Calculated properties

CoPS$_3$ (No. 12) was studied in optB86b-vdW, where its Co spin moment equals 0.00 Bohr magnetons. As measured, it has an ordered moment of 3.4 μB (monoclinic layered van der Waals, for Co, neutron diffraction).
Sc$_6$Mg$_5$Hg (No. 65) was studied in r²SCAN+rVV10, where its elongation of the equilibrium crystal shape equals 1.02, its flatness of the Wulff polyhedron equals 1.001, its Wulff-averaged surface energy equals 1.22 J/m^2, its formation energy of a 5 nm nanoparticle equals 0.098 eV/atom and its Wulff shape sphericity Ψ equals 0.94.
Within HSE06, Pb$_2$AcFeO$_6$ (No. 146) is found to have a calculated direct gap E$_g$^dir of 2.33 eV and a calculated E$_g$ (with SOC) of 2.15 eV.
Within r²SCAN with HSE06 band edges, lithium replacing magnesium in norsethite BaMg(CO$_3$)$_2$ (No. 167) (in the growth that favours it most) (remark: further charges may be stable) is found to have a formation energy with the Fermi level at midgap of -0.70 eV.
A neutral copper vacancy in WMo$_3$Cu$_2$Al$_{10}$ (No. 65) (32-atom cell, from the pure elements) was studied in vdW-DF3-opt2 (remark: doubtful: it includes the strain energy of another functional's geometry), where its energy of formation equals 1.4 eV.
Within r²SCAN+U, CaMo(PO$_4$)$_2$ (No. 12) is found to have a number of 4d electrons per molybdenum atom in filled states of 3.7, a barycentre of the filled part of the Mo 4d band referenced to the valence band edge E$_v$ of -3.88 eV, a number of 3p electrons per phosphorus atom in filled states of 1.0, a barycentre of the filled part of the P 3p band referenced to the valence band edge E$_v$ of -6.06 eV, a number of 2p electrons per oxygen atom in filled states of 5.0 and a barycentre of the filled part of the O 2p band referenced to the valence band edge E$_v$ of -3.90 eV.
Within r²SCAN with spin–orbit coupling, ThGeS (No. 139) (remark: The undoped crystal's own electrons and holes change the coefficient by 10 μV/K or more up to 10²¹ per cm³ at 300 K, up to 10²¹ at 600 K and up to 10²¹ at 900 K, and the second set's often at heavier doping and lower temperature too. Those values hang on the overlap, and on giving electrons and holes the same relaxation time. r2SCAN can close a real gap. HSE06 gives these bands no gap) is found to have an intrinsic conductivity per unit relaxation time (σ/τ) at room temperature of 380 ×10¹⁸ per Ω m s, an intrinsic conductivity per unit relaxation time (σ/τ) at T = 600 K of 350 ×10¹⁸ per Ω m s and an intrinsic conductivity per unit relaxation time (σ/τ) at T = 900 K of 340 ×10¹⁸ per Ω m s.
Within r2SCAN, HfTiMoRh (No. 99) is found to have a bulk modulus B of 186 GPa.